formula & method & volume of the unit cell \\
\hline
SrS (rock-salt, Fm-3m, Z = 4) & experiment & 218.5 Å³, or 27.31 Å³ per atom \\
Sc3FeC4 (Immm, 16 atoms per cell, 293 K, X-ray diffraction) & experiment & 178.6 Å³, or 11.16 Å³ per atom \\